First-principles data

With r2SCAN, we obtain for DyFeC2 (space group Amm2) a formation energy of -0.30 eV/atom. Calculations on La2AgAu3Zn4 (space group P-4m2) with r2SCAN yield a states at Fermi level with spin-orbit coupling of 0.62 per eV per atom. With r2SCAN, we obtain for rhombohedral GdNi<sub>3</sub> (space group R-3m, rhombohedral) a formation energy of -0.32 eV/atom. Calculations on RbNa3Pa4S12 (space group Im-3) with r2SCAN+rVV10 yield a field gradient Vzz (Rb) of 0.00 ×10²¹ V/m², a field gradient Vzz (Na) of 1.43 ×10²¹ V/m², a field gradient's asymmetry (Na) of 0.11, a quadrupole coupling size (Na) of 3.59 MHz, a highest NQR line (Na) of 1.80 MHz and a field gradient Vzz (Pa) of -1.33 ×10²¹ V/m². Calculations on P substituting for S (site 1 of 2) in Y4CS3 (space group I4/mmm) (1 in 12) with PET-MAD-S 1.6 (machine-learned potential) yield a substitution energy of 1.06 eV. With r2SCAN+rVV10, we obtain for monoclinic Mn<sub>2</sub>S<sub>6</sub>Te (space group C2/m, monoclinic) (at T = 300 K) a cubic forces at classical thermal displacements percent of harmonic of 16, a four phonon percent of heat carrying phonons scattering of 7 and a tunnelling percent of conductivity of 2. With r2SCAN, we obtain for triclinic Nb<sub>3</sub>O<sub>24</sub>Sc<sub>11</sub> (space group P1, triclinic) an electrons per atom (filled shells, Sc 3d) of 1.2, a band centre from the valence band top (filled shells, Sc 3d) of -2.53 eV, an electrons per atom (filled shells, Nb 4d) of 2.5, a band centre from the valence band top (filled shells, Nb 4d) of -3.83 eV, an electrons per atom (filled shells, O 2p) of 4.9 and a band centre from the valence band top (filled shells, O 2p) of -2.12 eV. With PBEsol, we obtain for tetragonal HgTe (space group P4<sub>2</sub>/mnm, tetragonal) (under biaxial strain of +0.5% in the (001) plane) (remark: without LO-TO splitting) a highest zone-center phonon of 137 cm-1. When HgTe (zinc blende, F-43m) is measured, the highest zone-centre phonon is 116 cm⁻¹ (film, 1.5 K, resonant Raman scattering). With r2SCAN+rVV10, we obtain for tetragonal TaO<sub>2</sub>(110)/cubic ZnS(110) a shortest distance across of 1.95 Å and an interface dipole of -0.488 eV. Calculations on orthorhombic MgMn<sub>3</sub>Rh<sub>4</sub> (space group Pmmm, orthorhombic) with r2SCAN yield a magnetic moment of 0.00 μB/atom. Calculations on Hf2ON2 (space group P1) with r2SCAN yield a nearest neighbours (Hf–N) of 2.05 Å and a nearest neighbours (Hf–O) of 2.08 Å. Calculations on tetragonal MgPd<sub>12</sub>Zr<sub>3</sub> (space group P4/mmm, tetragonal) with r2SCAN yield a plasma frequency of 3.46 eV, a rms Fermi velocity of 5.44 ×10⁵ m/s, a resistivity times mean free path of 24.8 ×10⁻¹⁶ Ω m², a lowest plasma frequency of 2.64 eV, a highest plasma frequency of 3.81 eV and a resistivity times mean free path along best axis of 20.2 ×10⁻¹⁶ Ω m².